Ba2ZrTiS6 [I4] was studied in r²SCAN+rVV10, where its calculated smallest direct gap equals 0.87 eV.

Within r²SCAN+rVV10, Hf2N2S [Immm] is found to have a ΔE_f of -1.99 eV/atom.

Within vdW-DF2, Sc2NiPdSb2 [P-4m2] (remark: doubtful: it includes the strain energy of another functional's geometry) is found to have a mixing energy relative to ScNiSb and ScPdSb in the F-43m structure of 7.537 meV per atom.

Mg8SiGe3 [Pm-3m] was studied in PBEsol, where its v_t (polycrystal) equals 3.874 km/s and its Debye characteristic temperature from elastic data equals 458.2 K.

LaTe3 [Cmcm] was studied in vdW-DF3-opt2, where its exfoliation energy normalised by in-plane area equals 23.1 meV Å⁻².

NaCdP [P63mc] was studied in r²SCAN+rVV10, where its volume per atom equals 20.1 Å^3/atom.

RbCuHgF6 [Imma] was studied in r2SCAN, where its calculated band gap equals 1.14 eV.

Within r²SCAN+U, Al2V3Mo7O18 [P1] is found to have an energy advantage of parallel spin alignment over the best alternative arrangement of -166 meV per magnetic atom.

ZrCrGe [Pnma] was studied in r2SCAN, where its crystallographic density D_x equals 6.93 g/cm3, its cohesive energy (E_coh) equals 4.93 eV/atom and its electronic density of states at the Fermi level N(E_F) equals 0.60 per eV per atom.

RbMnAs [P4/nmm] was studied in r²SCAN+rVV10, where its magnetization M equals 0.00 μB/atom.

RbNaS [P4/nmm] was studied in DD-RSH-CAM with spin-orbit coupling, where its calculated band gap equals 4.73 eV.

Within r²SCAN+rVV10, Mn3Cu4P3 [Cmcm] is found to have a volume per atom of 12.8 Å^3/atom.

Zr3GeO8 [I-42m] was studied in r2SCAN, where its ΔE_f equals -3.27 eV/atom.

Within PBE, SrPb2WO6 [P2_1/c] is found to have a crystallographic density D_x of 8.29 g/cm3, an energy relative to competing phases of 102 meV per atom and a cohesive energy (E_coh) of 5.41 eV/atom.

BaSbO2(OH)3 [P1] was studied in r²SCAN+rVV10, where its crystallographic density D_x equals 5.35 g/cm3, its energy relative to competing phases equals 49 meV per atom and its cohesive energy (E_coh) equals 4.37 eV/atom.

LiNbF6 [Fm-3m] was studied in r²SCAN, of the electrons alone, at long wavelengths, where its optical index n equals 1.430 and its linear birefringence equals 0.000.

Within PW91, antifluorite Rb2Se [Fm-3m] is found to have a volume per atom of 42.7 Å^3/atom. In experiments on it, the volume is 42.97 Å³/atom (diffraction).

NaLaOS [P4/nmm] was studied in r²SCAN, of the electrons alone, where its linear birefringence equals 0.101 and its optical index n equals 2.127.

Sr3As12P2 [P21/c] was studied in r²SCAN+rVV10, where its ΔE_f equals -0.50 eV/atom.

Ti4AlSiC2 [P-6m2] (wavelength: 532, thickness: 10) was studied in PBEsol, for the best-conducting or the mean polarisation, where its lowest plasmon energy ħω_p (highest-conductivity or averaged polarization) equals 16.63 eV.

rock-salt SnSe [Fm-3m] was studied in r²SCAN+rVV10, where its volume per atom equals 26.8 Å^3/atom. Measurements on SnSe (Fm-3m) find a volume of 27.27 Å³/atom (diffraction).

Within r²SCAN+rVV10, PbGa2S4 [I4] is found to have a pressure dependence of the mean index of refraction d⟨n⟩/dP of 42.52 10⁻³ per GPa, a maximum stress-optic coefficient of 29.17 per TPa, a maximum M_2 (longitudinal acoustic mode) of 87.9 10⁻¹⁵ s³/kg and a highest value of the Brillouin figure n⁷p²/(ρv) of 2826.3 10⁻⁹ m² s/kg.

PbBi2S4 [Pnma] was studied in r²SCAN+rVV10, where its magnetization M equals 0.00 μB/atom.

Mg(OH)2 [Cm] was studied in vdW-DF-cx, where its ΔE_f equals -1.77 eV/atom. When Mg(OH)2 (P-3m1) is measured, the formation enthalpy is -221.9 kcal/mol, or -1.9245 eV/atom (298 K, precipitated).